First-principles data

| compound | symmetry | case | functional | calculated bandgap energy [eV] | lab value |
|---|---|---|---|---|---|
| cesium fluoride CsF₄ | P2₁/c | - | DFT (r2SCAN) | 2.67 | - |
| antifluorite Rb₂O | - | pressure: 1 GPa | optB88-vdW | 1.64 | - |
| tetragonal SnF₂ | - | - | hybrid DFT (HSE06) | 4.20 | - |
| Fe-Al-Sn compound Fe₁₄AlSn | Cmmm | (010) biaxial strain, ε = +2% | hybrid DFT (HSE06) | 0.00 | - |
| lithium thallium protactinium sulfide LiTlPaS₃ | Cmcm | - | DFT (r2SCAN) | 0.76 | - |
| lanthanum cobalt germanide La₃CoGe₂ | Pnma | - | hybrid DFT (HSE06) | 0.00 | - |
| strontium indium gallium oxide Sr₂InGaO₅ | Cmc2₁ | - | hybrid DFT (HSE06) | 3.88 | - |
| SrCaAs2 | P-6m2 | - | HISS | 0.69 | - |
| Mg₂Cd₃S₂Te₃ | R3m | - | hybrid DFT (HSE06) | 1.33 | - |
| Mg₃Sc₆Zr₂Te₁₄Se₂ | R3m | - | r²SCAN+rVV10 | 0.47 | - |
| ruthenium palladium phosphide RuPdP | F4̄3m | - | hybrid DFT (HSE06) | 0.00 | - |
| SiGe₃Te₄I₄ | P1 | - | HSE06+D3(BJ) | 0.88 | - |
| cesium vanadium nitride CsVN₂ | Fd3̄m | - | B3LYP | 1.58 | - |
| CoRhF6 | R-3 | (11-20) surface, 7.4 Å film | HISS | 2.82 | - |
| copper iridium telluride CuIr₂Te₄ | Fd3̄m | - | hybrid DFT (HSE06) | 0.00 | - |
| niobium platinum silicide NbPtSi | Pnma | - | DFT (r2SCAN) | 0.00 | - |
| potassium yttrium ruthenium hydride KYRuH₆ | F4̄3m | - | hybrid DFT (HSE06) | 3.67 | - |
| Zn₅CN₂ | P2₁ | - | r²SCAN+rVV10 | 0.00 | - |
| KInF3 | R-3 | - | DD-PBE0 | 5.56 | - |
| C₁₈H₁₄F₆N₂ | P2₁/c | - | r²SCAN+rVV10 | 2.78 | - |
| wurtzite-derived Mg₂PN₃ | - | (100) biaxial strain, ε = +1.2% | hybrid DFT (HSE06) | 5.00 | unstrained Mg2PN3 (Cmc21): optical gap = 5.0 eV (at an unstated temperature, by diffuse reflectance spectroscopy) |
| Ag₂CdGeTe₃Se | Cm | - | hybrid DFT (HSE06) | 0.56 | - |
| Sr4GeTeBr2 | P2/m | - | hybrid DFT (HSE06) | 0.53 | - |
| Ga4Si3P4N12 | P-43n | - | hybrid DFT (HSE06) | 5.64 | - |
| Pt-Zn compound PtZn₂ | P3̄m1 | - | r²SCAN+rVV10+SOC | 0.00 | - |
| In2Al2SbAs3 | P-4m2 | +1.5% uniaxial strain along [001], other dimensions held | hybrid DFT (HSE06) | 0.90 | - |
| zinc niobium vanadium oxide ZnNbVO₆ | Cm | -2% [100] uniaxial strain | M08-HX | 7.37 | - |
| Mn₂SiS₄ olivine | - | - | hybrid DFT (HSE06) | 2.53 | - |
| palladium gold antimonide PdAuSb₄ | P4/mmm | - | DFT-LDA | 0.00 | - |
| Hf-Fe-Ga compound Hf₃Fe₂Ga₄ | C2/m | - | DFT (r2SCAN) | 0.00 | - |
| magnesium platinum tungsten oxide Mg₁₁PtW₁₂O₄₈ | P2 | - | r²SCANh | 1.67 | - |
| tantalum telluride Ta₅Te₈ | C2/m | - | hybrid DFT (HSE06) | 0.00 | - |